First-principles data

When RbNbO3 [R3m] is calculated with r²SCAN+rVV10, the density is 5.57 g/cm³ and the cohesive energy is 5.99 eV/atom.

When an atomically thin sheet of 1T-PtSe2 (1 layer) is calculated with PBE, the calculated band gap is 1.34 eV. When PtSe2 (1T, P-3m1) is measured, the optical gap is 0.83 eV (few layers, 2 layers, 4.5 K, spectroscopic ellipsometry).

We ran r²SCAN+rVV10 on HfCaK2Se4 [P2/m, No. 10] and found that its density is 4.66 g/cm³, its energy above competing phases is 4 meV/atom and its cohesive energy is 4.45 eV/atom.

When TcMoNbCsS3 [P21/m, No. 11] is calculated with r²SCAN+rVV10, the formation energy is -1.05 eV per atom.

We ran r²SCAN+D4 on BiLuCl6 [P21/m, No. 11] and found that its calculated band gap is 3.61 eV.

When CsRbS2C2N2 [Pmm2, No. 25] is calculated with PBEsol, the density is 2.68 g/cm³.

When Cd2NaKP2 [Pmma, No. 51] is calculated with rev-vdW-DF2, the density is 3.81 g/cm³ and the energy above competing phases is 49 meV/atom.

We ran r²SCAN+D3 on β-ZrI2 and found that its density is 5.93 g/cm³ and its energy above competing phases is -51 meV/atom.

We ran r2SCAN on Bi2Rh4MgLu [R-3m, No. 166] and found that its largest atomic moment is 0.48 μB, its magnetisation is 0.15 T, its size of the spin polarisation at Fermi level is 38 % and its lead of parallel spins over the best other order is 5 meV per magnetic atom.

When fluorite-type CoSi2 (+0.75% uniaxial strain along [001]) is calculated with PBE+rVV10L, the calculated band gap is 0.00 eV.

When PdBa8Te5O24 [R3m, No. 160] is calculated with r2SCAN, the volume is 15.2 Å³ per atom.

We ran r2SCAN on L11 PtCu [R-3m, No. 166] and found that its mean Fermi velocity is 8.220 10⁵ m/s.